Compound & Space group & System & Method & Remark & Result & experimental value \\
\hline
VZn2 & I4/mmm & - & r²SCAN & - & atomic volume 14 Å³ per atom & - \\
GaCo₂Gd₆ & #71 & - & r²SCAN & - & atomic volume 25 Å³ per atom & volume = 24.62 Å³/atom (diffraction) \\
Al₃AgNi & #160 & (112̄0) surface, film thickness 4.2 Å & PBEsol & doubtful: this method may have relaxed the cell to another structure than the given one & E_surf 1.3 J m-2 & - \\
La18ThTa4PoO42 & Cm & no spin & r2SCANh & - & formation energy per atom -3.5 eV atom⁻¹ & - \\
ThRuHg & Cmcm & - & r²SCAN & - & ε2 at 3 eV excluding the intraband (Drude) term 18; ε2 at 5 eV excluding the intraband (Drude) term 10 & - \\
BiPd₅ & #67 & - & r²SCAN & - & calculated band gap with SOC 0.00 eV & - \\
Ga₆InMg₆ & #71 & - & r²SCAN & - & K0 52 GPa & - \\
Fe₂BP₃O₁₂ & #176 & (0001) surface, outermost layer Fe, subsurface 3 O & r2SCAN+U & - & depth of empty surface states below the conduction band minimum 1.75 eV; mean of the two principal surface stresses (tension positive) -0.6 N/m & - \\
NiRuTi₂As₂ & #122 & - & MACE-MPA-0 (machine-learned potential) & - & formation energy per atom -0.6 eV atom⁻¹ & - \\
Pt₇Rh₄Zr & #2 & - & r²SCAN & - & DOS at EF 1.23 per eV per atom & - \\
Sn₂Ga₂Sr₂Ba & #71 & - & r²SCAN & - & Sr quadrupolar coupling magnitude 6.39 MHz; highest ν_NQR(Sr) 1.05 MHz; Ga-site Vzz -2.56 ×10²¹ V/m²; quadrupole asymmetry parameter for gallium 0.21; Ga quadrupolar coupling magnitude 10.6 MHz; highest ν_NQR(Ga) 5.34 MHz & - \\
WBe2 & Fd-3m & - & r²SCAN & - & atomic volume 10 Å³ per atom & - \\
MnZr₆Te₂ & #189 & - & r²SCAN & - & Zr 4d projected DOS at the Fermi level (states/eV per Zr atom) 0.70; Mn 3d projected DOS at the Fermi level (states/eV per Mn atom) 0.56; Te 5s projected DOS at the Fermi level (states/eV per Te atom) 0.007; Te 5p projected DOS at the Fermi level (states/eV per Te atom) 0.048 & - \\
NaMg2InSe4 & I-42m & (100) surface, 9.4 Å film & PBEsol & - & surface electron affinity 4.1 eV & - \\
stannite CZGS & - & conduction-band electrons & r2SCAN+SOC & The undoped crystal's own electrons and holes change the coefficient by 10 μV/K or more up to 10¹⁸ per cm³ at 900 K, and the second set's often at heavier doping and lower temperature too. Those values hang on the gap, and on giving electrons and holes the same relaxation time. r2SCAN usually makes a gap too narrow. HSE06 gives these bands a gap of 1.64 eV & S at carrier concentration 1e+18 cm⁻³ and T = 300 K -280 μV/K; S at carrier concentration 1e+19 cm⁻³ and T = 300 K -119 μV/K; S at carrier concentration 1e+20 cm⁻³ and T = 300 K -76 μV/K; S at carrier concentration 1e+21 cm⁻³ and T = 300 K -27 μV/K & - \\
Ga₂Ru₃Ta & #123 & - & r²SCAN & - & mean interband ε″ (800–2500 nm) 11 & - \\